Ba3 Mg4 Sb6 Zn2 in P31m, no. 157, under uniaxial strain of -2.4% in the [11-20] direction, other dimensions fixed by M06-SX => calculated VBM–CBM gap 0.9 eV
Ge1 Na4 O6 Pd1 in C2, no. 5 by r2SCAN shifted to the HSE06 gap => long-wavelength limit of the optical refractive index n∞ 2.10, high-frequency dielectric constant 4.41, 589 nm refractive index 2.22, long-wavelength birefringence 0.220, Δn at 589 nm 0.278, Abbe number 12
Pb in Fm-3m by r2SCAN => interband ε2 at 0.5 eV 0.01, interband ε2 at 0.75 eV 2.2, interband ε2 at 1 eV 6.3, interband ε2 at 1.25 eV 7.2, interband ε2 at 1.5 eV 13, interband ε2 at 2 eV 28
La2W3O12 in C2/c by r2SCAN => slope of Eg versus pressure 19.0 meV/GPa, calculated band-gap deformation potential dE_g/d ln V -1.19 eV, calculated V(∂Eg^dir/∂V) -1.13 eV, incompressibility K 62.4 GPa; vs measured: bulk modulus = 63.4 GPa (powder, diamond-anvil-cell XRD to 6 GPa)
Pd2 Sn1 Te1 in P21/c, no. 14 by r2SCAN => average Bader charge of Pd -0.36 e, average Bader charge of Sn 0.68 e, average Bader charge of Te 0.05 e
Ti3Nb3Ir2 in R32 by r2SCAN => electric field gradient Vzz at Ti 2.67 ×10²¹ V/m², ηQ(Ti) 0.03, unsigned quadrupole coupling constant (QCC) of Ti 16.0 MHz, max. NQR freq. (Ti) 3.42 MHz, electric field gradient Vzz at Nb 15.8 ×10²¹ V/m², ηQ(Nb) 0.00
C1 N1 Nb1 Zr1 in Pmma, no. 51 by PBEsol => E_f -1.2 eV per atom
AuRuTe4 in P2/m by r2SCAN+rVV10 => intraband plasma frequency 2.16 eV, vF,rms 3.52 ×10⁵ m/s, product of resistivity and mean free path 39.3 ×10⁻¹⁶ Ω m², minimum plasma energy ħω_p 1.15 eV, largest principal plasma frequency 3.17 eV, product of resistivity and electron mean free path along the most favourable axis 19.1 ×10⁻¹⁶ Ω m²